Computed values

delafossite copper(I) aluminate (CuAlO2) (space group No. 166) (under 2 GPa) was studied in PET-OMAD-S (machine-learned potential), where its entropy at 298.15 K equals 66.36 J/(mol K). Experiment gives CuAlO2 (R-3m) at ambient pressure a standard entropy of 16 cal/(mol K) (298 K).
Within PBEsol, rock-salt caesium chloride (CsCl) is found to have a mean linear thermal expansion coefficient at 300 K of 36.71 10⁻⁶/K, a mean Grüneisen parameter at 300 K of 1.634, a heat capacity at constant pressure at 300 K of 51.88 J/(mol K) and an entropy at 298.15 K of 104.86 J/(mol K). As measured, CsCl (Pm-3m) has a Grüneisen parameter of 2.04, a heat capacity of 52.44 J/(mol K) (298 K) and a standard entropy of 101.17 J/(mol K) (298 K). As measured, CsCl (cubic, Pm-3m) has a linear thermal expansion coefficient of 45 10⁻⁶/K.
TmNi4In (space group No. 216) was studied in r²SCAN, quasi-harmonic to first order, at constant pressure, with the electrons' part, if any, where its heat capacity at constant pressure at 300 K by r2SCAN equals 147.6 J/(mol K).
aluminium (Al) (space group No. 225) was studied in PBE, where its mean linear thermal expansion coefficient at 300 K equals 20.79 10⁻⁶/K, its mean Grüneisen parameter at 300 K equals 2.105, its heat capacity at constant pressure at 300 K equals 24.01 J/(mol K) and its entropy at 298.15 K equals 27.47 J/(mol K). Experiment gives it a linear thermal expansion coefficient of 25 10⁻⁶/K (at STP), a Grüneisen parameter of 2.19, a heat capacity of 24.4 J/(mol K) (298.15 K, evaluated compilation) and a standard entropy of 28.33 J/(mol K) (298.15 K).
TmCuNiMnO6 (space group No. 146) was studied in PBEsol, harmonic (remark: relaxed again to a c axis 9% longer than its try's), where its ratio of the lowest phonon gap's upper edge to its lower (1 if there is no gap) by PBEsol equals 1.02, its zero-point energy by PBEsol equals 66.9 meV per atom and its vibrational entropy at 298 K by PBEsol equals 192 J/(mol K).
Within PBEsol, quasi-harmonic to first order, at constant pressure, with the electrons' part, if any, Fe4GaB4 (space group No. 71) is found to have a heat capacity at constant pressure at 300 K by PBEsol of 173.7 J/(mol K).
CdPtF6 (space group R-3) was studied in PET-OMAD-S (machine-learned potential), where its lowest optical phonon at the zone centre (negative if imaginary) equals 110.1 cm⁻¹, its mean linear thermal expansion coefficient at 300 K equals 10.91 10⁻⁶/K, its mean Grüneisen parameter at 300 K equals 0.341, its heat capacity at constant pressure at 300 K equals 167.52 J/(mol K) and its entropy at 298.15 K equals 218.24 J/(mol K).
In2AlSb3 (space group P3m1) was studied in PBEsol, where its lowest optical phonon at the zone centre (negative if imaginary) equals 32.35 cm⁻¹, its mean linear thermal expansion coefficient at 300 K equals 4.204 10⁻⁶/K, its mean Grüneisen parameter at 300 K equals 0.483, its heat capacity at constant pressure at 300 K equals 142.86 J/(mol K) and its entropy at 298.15 K equals 245.10 J/(mol K).
Within r²SCAN+rVV10, harmonic, CsICl (space group No. 139) (element: Cs) is found to have a ratio of the lowest phonon gap's upper edge to its lower (1 if there is no gap) by r2SCAN of 1.34, a zero-point energy by r2SCAN of 15.3 meV per atom, a vibrational entropy at 298 K by r2SCAN of 158.4 J/(mol K), a harmonic heat capacity at 298 K by r2SCAN of 73.5 J/(mol K) and a mean frequency of Cs's vibrations by r2SCAN of 56 cm⁻¹.
Al2SbAs (space group No. 115) was studied in PBEsol, where its mean linear thermal expansion coefficient at 300 K equals 4.072 10⁻⁶/K, its mean Grüneisen parameter at 300 K equals 0.525, its heat capacity at constant pressure at 300 K equals 90.12 J/(mol K) and its entropy at 298.15 K equals 122.60 J/(mol K).
Th3IrGa2Al3 (space group P-62m) was studied in PBEsol, harmonic, where its ratio of the lowest phonon gap's upper edge to its lower (1 if there is no gap) by PBEsol equals 1.15, its zero-point energy by PBEsol equals 29.5 meV per atom and its vibrational entropy at 298 K by PBEsol equals 317.7 J/(mol K).
Ba3Fe2TeO9 (space group P-3m1) (element: Fe) was studied in PET-OMat, harmonic, on a structure that the potential relaxed and DFT didn't, where its ratio of the lowest phonon gap's upper edge to its lower (1 if there is no gap) by a learned potential equals 1.02, its zero-point energy by a learned potential equals 52.4 meV per atom, its vibrational entropy at 298 K by a learned potential equals 362 J/(mol K), its mean frequency of Fe's vibrations by a learned potential equals 212 cm⁻¹, its mean force constant of Fe by a learned potential equals 178 N/m and its root-mean-square displacement of Fe along one axis at 0 K by a learned potential equals 0.042 Å.